Computed values

Calculations on LiUPuS4 in Imma with r2SCAN+rVV10 yield a theoretical VBM–CBM gap of 0.00 eV.
With r2SCAN+U, we obtain for Pu3Br3F5 in P-62m a worst-axis ρ0λ of 907 ×10⁻¹⁶ Ω m² and a transport spin polarization Pt of 100 %.
With PET-OMAD-S (machine-learned potential), we obtain for In2Ga2AsSbP2 in Pm (at 2 GPa) a minimum optical phonon frequency ω_min at the Γ point (imaginary modes negative) of 38.45 1/cm.
With r2SCAN+U, we obtain for NaV3F10 in C2/c an E_above_hull of 8 meV/atom and a density of 3.20 g/cm³.
With r2SCAN+rVV10, we obtain for SnPbCd2SeTe3 in Pm a V/N of 33.6 Å³ per atom.
Calculations on LaCuZn11 in C2/m with DFT (r2SCAN) yield a DOS at EF of 0.24 per eV per atom.
With r2SCAN+rVV10, we obtain for SrAlSb2 in C2/c an electron occupation of the 3p subshell per aluminum atom of 2.0, an electron occupation of the 5s subshell per antimony atom of 1.6, an occupied Sb 5s band centre relative to the VBM of -8.87 eV, an electron occupation of the 5p subshell per antimony atom of 4.0 and an occupied Sb 5p band centre relative to the VBM of -2.05 eV.
Calculations on CsNa2BO3 in Pmmn with DFT (r2SCAN) yield a highest longitudinal-optic (LO) polar mode frequency of 1301 1/cm.
Calculations on AgTeO4 in Cccm with DFT (r2SCAN) yield an Ag spin moment magnitude (with SOC) of 0.32 Bohr magnetons.
With hybrid DFT (HSE06), we obtain for r-BN a theoretical lowest direct band-gap energy E_dir of 6.117 eV. In the lab, BN (hexagonal (layered), P63/mmc) shows a smallest direct gap of 6.42 eV (film, 300 K, photocurrent excitation spectroscopy).
Calculations on HfTi3Sn2 in P-3m1 with DFT-PBEsol (remark: doubtful: the average over energy may be far from the value at the Fermi level itself, and can even change the other way) yield a density of states within about 0.4 eV of the Fermi energy of 0.889 states/eV per atom.
Calculations on LaRuSi2 in Cmcm with DFT-PBEsol yield a ΔEf of -0.75 eV per atom.